Simulation summary

Formula; Symmetry; System; Theory; Result; experimental value
LiBa2Au; R3m, No. 160; -; r²SCAN; magnetization M 0.00 μ_B/atom; -
stishovite (silica); -; (110) slab, 9.0 Å slab; RPBE; calculated energy band gap 3.44 eV; bulk SiO2 (P42/mnm): optical gap = 8.75 eV (single crystal, 290 K, optical absorption threshold)